Si2C3 in I-4m2 was studied in DFT-r2SCAN (remark: without LO-TO splitting), where its highest optical phonon frequency at Γ equals 1031 1/cm. Within DFT-r2SCAN, BaIn2(P2O7)2 in C2/c (remark: without LO-TO splitting) is found to have a highest optical phonon frequency at Γ of 1230 1/cm. Within DFT-HSE06, In2S (indium(I) sulfide) in Cmcm, #63 (-3% biaxial strain in the (001) plane) (remark: without LO-TO splitting) is found to have a highest optical phonon frequency at Γ of 187 1/cm. Within DFT-PBEsol, Ta2MoO8 in Cmm2, #35 (remark: without LO-TO splitting) is found to have a highest optical phonon frequency at Γ of 954 1/cm. Zr2CSb in R-3m, #166 was studied in DFT-PBEsol (remark: without LO-TO splitting), where its highest optical phonon frequency at Γ equals 566 1/cm. Li2ThBr6 in P-31m, #162 was studied in MACE-MPA-0+D3(BJ) (machine-learned potential) (remark: without LO-TO splitting), where its highest optical phonon frequency at Γ equals 277 1/cm. Within rVV10, C10F8 in P21/c, #14 (at 1.5 GPa) (remark: without LO-TO splitting) is found to have a highest optical phonon frequency at Γ of 1638 1/cm. Within PET-OMAD-S+D3(BJ) (machine-learned potential), ZrSSe in P21/m (remark: without LO-TO splitting) is found to have a highest optical phonon frequency at Γ of 325 1/cm. Suzuki-type Li6MgCl8 was studied in DFT-r2SCAN (remark: without LO-TO splitting), where its highest optical phonon frequency at Γ equals 399 1/cm. Within DFT-PBEsol, α-GeTe in R3m (remark: without LO-TO splitting) is found to have a highest optical phonon frequency at Γ of 124 1/cm. Experimentally, it has a highest zone-centre phonon of 122 cm⁻¹ (rhombohedral, A1 mode, Raman). NaY2OsO6 in P21/c, #14 was studied in PBEsol+U (remark: without LO-TO splitting), where its highest optical phonon frequency at Γ equals 709 1/cm. Within PET-OMAD-S (machine-learned potential), GaAl4N2As3 in I-4m2 (remark: without LO-TO splitting) is found to have a highest optical phonon frequency at Γ of 522 1/cm. HfRuIrAl in F-43m, #216 was studied in DFT-PBEsol (remark: without LO-TO splitting), where its highest optical phonon frequency at Γ equals 287 1/cm. Within DFT-PBEsol, SrAg2Te2 in I4/mmm, #139 (remark: without LO-TO splitting) is found to have a highest optical phonon frequency at Γ of 133 1/cm. YAlCO in R-3m, #166 was studied in DFT-PBEsol (remark: without LO-TO splitting), where its highest optical phonon frequency at Γ equals 751 1/cm. Within DFT-HSE06, Co2AlPb2 in P-3m1 (remark: without LO-TO splitting) is found to have a highest optical phonon frequency at Γ of 347 1/cm. ZnVO3F in P21/m, #11 was studied in DFT-r2SCAN (remark: without LO-TO splitting), where its highest optical phonon frequency at Γ equals 1004 1/cm. LaAg2InF8 in P2/m was studied in DFT-r2SCAN (remark: has imaginary modes; without LO-TO splitting), where its highest optical phonon frequency at Γ equals 434 1/cm. Sr4AsBiO in I4mm, #107 was studied in MACE-MPA-0+D3(BJ) (machine-learned potential) (remark: without LO-TO splitting), where its highest optical phonon frequency at Γ equals 297 1/cm. Within DFT-r2SCAN, Ba3Y2O6 in I4/mmm (remark: without LO-TO splitting) is found to have a highest optical phonon frequency at Γ of 572 1/cm. Sr4Mn4Sn3Ge in I4mm was studied in MACE-MPA-0 (machine-learned potential) (remark: not the ground state; without LO-TO splitting), where its highest optical phonon frequency at Γ equals 183 1/cm. Within DFT-r2SCAN, LiAuF4 in C2/c (remark: without LO-TO splitting) is found to have a highest optical phonon frequency at Γ of 589 1/cm. Ca2ZrWO6 in P21/c, #14 was studied in r²SCAN+U (remark: without LO-TO splitting), where its highest optical phonon frequency at Γ equals 778 1/cm. 6H-perovskite Ba3ZnIr2O9 was studied in DFT-r2SCAN (remark: without LO-TO splitting), where its highest optical phonon frequency at Γ equals 737 1/cm. YIrO4 in P21/c, #14 was studied in PBEsol+U (remark: without LO-TO splitting), where its highest optical phonon frequency at Γ equals 721 1/cm. TiPt2Ga in P63/mmc was studied in HSEsol (remark: without LO-TO splitting), where its highest optical phonon frequency at Γ equals 255 1/cm. Ca4As2ClBr in P2/m was studied in DFT-PBEsol (remark: without LO-TO splitting), where its highest optical phonon frequency at Γ equals 247 1/cm. bodieite (Bi2(SO4)(TeO3)2) was studied in DFT-r2SCAN (remark: without LO-TO splitting), where its highest optical phonon frequency at Γ equals 1105 1/cm. rhombohedral NdOF in R-3m was studied in DFT-r2SCAN (remark: without LO-TO splitting), where its highest optical phonon frequency at Γ equals 463 1/cm. In the lab, it shows a highest zone-centre phonon of 431.6 cm⁻¹ (powder, 1.7 K, Raman). Within PET-OMat-S (machine-learned potential), ZnPd2In in P63/mmc (remark: without LO-TO splitting) is found to have a highest optical phonon frequency at Γ of 190 1/cm. ordered Hg0.75Cd0.25Te in P-43m, #215 was studied in r²SCAN+rVV10 (remark: without LO-TO splitting), where its highest optical phonon frequency at Γ equals 146 1/cm. BSi2As in I-42d (at 3 GPa) was studied in PET-OMAD-S (machine-learned potential) (remark: without LO-TO splitting), where its highest optical phonon frequency at Γ equals 781 1/cm.